DFT results

formula & space group & theory & E_f [eV per atom] & observed \\
\hline
Tb3GaO6 & Cmc21 & HSE06 & -3.28 & - \\
Ca2ZnO2Br2 & C2/m & PBEsol & -2.24 & - \\
KV3O8 & P21/m & r2SCAN & -2.52 & - \\
PbMnO(BO3) & Pnma & r2SCAN+U & -2.12 & - \\
BiPtAlSe4 & P4/nmm & r2SCAN+rVV10 & -0.31 & - \\
ordered Mg0.25Cd0.75Te & Amm2 & HSE06 & -0.70 & - \\
FeNi9In2 & P4/mmm & r2SCAN & -0.07 & - \\
alpha-SnSe & Pnma & rev-vdW-DF2 & -0.47 & formation enthalpy = -83.27 kJ/mol (298 K, Knudsen effusion mass spectrometry) \\